First-principles data

an estimate of Ce³⁺'s light (r²SCAN+U ΔSCF and a learned potential's force constants) run on LiSr4B3N6 (Im-3m) finished: estimated ΔE_Stokes(Ce³⁺) = 0.26 eV, est. emission FWHM per band (Ce³⁺ doublet, 300 K) = 214 meV
an estimate of Ce³⁺'s light (r²SCAN+U ΔSCF and a learned potential's force constants) run on Sr2Si5N8 (Pmn21) finished: estimated ΔE_Stokes(Ce³⁺) = 0.30 eV, est. emission FWHM per band (Ce³⁺ doublet, 300 K) = 224 meV
an estimate of Ce³⁺'s light (r²SCAN+U ΔSCF and a learned potential's force constants) run on GdNaCs2HF5 (P3m1) finished: estimated ΔE_Stokes(Ce³⁺) = 0.38 eV, est. emission FWHM per band (Ce³⁺ doublet, 300 K) = 309 meV
an estimate of Ce³⁺'s light (PBEsol ΔSCF and a learned potential's force constants) run on SrCs4H6 (R-3c) finished: estimated ΔE_Stokes(Ce³⁺) = 0.44 eV, est. emission FWHM per band (Ce³⁺ doublet, 300 K) = 361 meV
an estimate of Ce³⁺'s light (r²SCAN+U ΔSCF and a learned potential's force constants) run on Lu2SCl4 (Pnna) finished: estimated ΔE_Stokes(Ce³⁺) = 0.32 eV, est. emission FWHM per band (Ce³⁺ doublet, 300 K) = 218 meV
an estimate of Ce³⁺'s light (PBEsol ΔSCF and a learned potential's force constants) run on NaLaC2O6 (Pmc21) finished: estimated ΔE_Stokes(Ce³⁺) = 0.32 eV, est. emission FWHM per band (Ce³⁺ doublet, 300 K) = 238 meV